formula; symmetry; case; functional; remark; result; observed
trigonal SiGe; No. 156; -; PBEsol; -; hole mass (harmonic mean over directions) 0.141 m_e; -
monoclinic GaTeBr₃Cl₄; No. 8; -; r²SCAN+D4; -; net moment 0.00 μB per atom; -
cubic antiperovskite La₃AlN; -; -; r2SCAN; -; "density 5.73 g/cm³; energy above competing phases -80 meV/atom; cohesive energy 4.92 eV/atom; states at Fermi level 0.46 per eV per atom"; -
galena (PbS); Fm-3m; at 3 GPa; WC; -; theoretical band gap 0.00 eV; PbS (galena, Fm-3m) at ambient pressure: band gap 0.4 eV
orthorhombic HfGeTe₄; No. 31; -; HSE06; -; theoretical band gap 1.02 eV; HfGeTe4 (Cmc21): band gap 0.6 eV (UV-vis-NIR absorption)
magnesite (MgCO3); R-3c; -; HSE06; -; static permittivity 6.7; static permittivity 8.1 (291 K, at 200 kHz)
tetragonal USbAs; No. 129; -; r2SCAN; -; net moment 0.00 μB per atom; -
cubic Ba₂SrIrO₆; No. 225; -; r2SCAN; -; net moment 0.00 μB per atom; -
TlCu3Te3; Fmmm; -; a learned potential, at 300 K with vibrations, on a structure that the potential relaxed and DFT didn't; -; volume at 300 K with vibrations by a learned potential 25.14 Å³ per atom; -
tetragonal Lu₂NbRuOs₂; No. 123; -; r2SCAN; -; "density 14.67 g/cm³; energy above competing phases 12 meV/atom; cohesive energy 6.70 eV/atom; states at Fermi level 0.23 per eV per atom"; -
cubic aluminum arsenide; -; +1% biaxial strain in the (111) plane; PBEsol; -; "lowest optical phonon at the zone centre (negative if imaginary) 346.2 cm⁻¹; mean lattice thermal conductivity at 300 K 71.53 W/(m K); lattice thermal conductivity across the c axis at 300 K 71.28 W/(m K); lattice thermal conductivity along the c axis at 300 K 72.02 W/(m K); mean lattice thermal conductivity at 300 K with a single isotope of each element 71.53 W/(m K)"; "unstrained AlAs (F-43m): thermal conductivity 84 W/(m K) (bulk, approximate value); unstrained AlAs (zincblende, F-43m): thermal conductivity 0.8 W/(cm K)"
orthorhombic LiMn₂N₃; No. 36; -; r2SCAN; -; volume 10.8 Å³ per atom; -
GaBP2; P3m1; +3.6% biaxial strain in the (0001) plane, other dimensions held; PBEsol; -; theoretical smallest direct gap 0.690 eV; -
rhombohedral GdAlF₆; No. 148; -; r2SCAN; -; "largest atomic moment 6.85 μB; magnetisation 0.69 T; lead of parallel spins over the best other order 0.0 meV per magnetic atom"; -
cubic Fe₂ZrSb; No. 225; -; r2SCAN; -; "largest atomic moment 1.84 μB; magnetisation 0.00 T; size of the spin polarisation at Fermi level 0.0 %; lead of parallel spins over the best other order -91 meV per magnetic atom"; -
trigonal ytterbium oxysulfide (Yb₂O₂S); No. 164; -; PBEsol; -; energy to lift an f electron into the empty bands, in the Hubbard-I limit 7.3 eV; -
B2 HfIr; Pm-3m; no spin; r2SCAN; -; "density 17.64 g/cm³; cohesive energy 7.67 eV/atom; states at Fermi level 0.836 per eV per atom"; -
GeSi9; R3m; +1% uniaxial strain along [1-100]; PBE; doubtful: the k-points may have missed a band edge, or a crossing of bands; mean electron mass 0.28 electron masses; -
Na2O; Fm-3m; at 7.5 GPa; PBE; -; "shear modulus (Hill average) 37.79 GPa; Young's modulus (Hill average) 97.30 GPa; elastic constant C11 137.1 GPa; elastic constant C12 45.83 GPa; elastic constant C44 33.30 GPa"; -
monoclinic HgCdO₂; No. 12; -; r2SCAN; -; "density 8.89 g/cm³; energy above competing phases -23 meV/atom; cohesive energy 2.66 eV/atom"; -
CuB3S4; P21/m; -; PBE; -; energy of formation -0.22 eV per atom; -
LaRhSi3; I4mm; -; PBEsol; -; theoretical band gap 0.00 eV; band gap 0 eV (a metal, no gap)
tetragonal K₂ZnTiSe₄; No. 82; -; r²SCAN+rVV10; -; net moment 0.00 μB per atom; -
Zn2P2SeS5; P-1; -; HSE06+D3; -; "theoretical least direct gap 3.33 eV; density 3.69 g/cm³; energy above competing phases 3 meV/atom"; -
trigonal Zn₈BN; No. 156; -; r2SCAN; -; "least plasma energy over polarisations 0.78 eV; share of sunlight that a flat surface absorbs 29 %; plasmonic quality −ε1/ε2 at 532 nm 0.06; reflectance at 532 nm 68 %; transmittance of daylight through a film 10 nm thick 9 %; contrast of the reflectance between polarisations at 532 nm 5 points"; -
monoclinic MgNiP₂; No. 14; -; r2SCAN; -; net moment 0.00 μB per atom; -
β-lithium aluminide; No. 227; at 10 GPa; LDA; -; volume 13.3 Å³ per atom; -
cubic Ru₂MoGa; No. 225; -; PBE; -; energy of formation -0.12 eV per atom; -
tetragonal Cs₂ICl; No. 123; -; HSE06; -; theoretical band gap 5.13 eV; -
orthorhombic CrRuP; No. 62; -; LDA; -; "density 8.28 g/cm³; states at Fermi level 0.21 per eV per atom"; -
cubic Ba₅Pd₆Ge₆; No. 229; -; a learned potential, quasi-harmonic to first order, on a structure that the potential relaxed and DFT didn't; -; "mean linear thermal expansion at 300 K by a learned potential 13.7 10⁻⁶/K; mean linear thermal expansion from 300 to 1000 K by a learned potential 13.9 10⁻⁶/K; mean Grüneisen parameter at 300 K by a learned potential 1.63; thermal pressure coefficient at 300 K by a learned potential 2.79 MPa/K; thermal expansion along a at 300 K by a learned potential 13.7 10⁻⁶/K; thermal expansion along b at 300 K by a learned potential 13.7 10⁻⁶/K"; -
2H-SnS2; P-3m1; sheet, 4 layers; r²SCAN+D3(BJ); -; cleavage energy 0.30 J/m²; -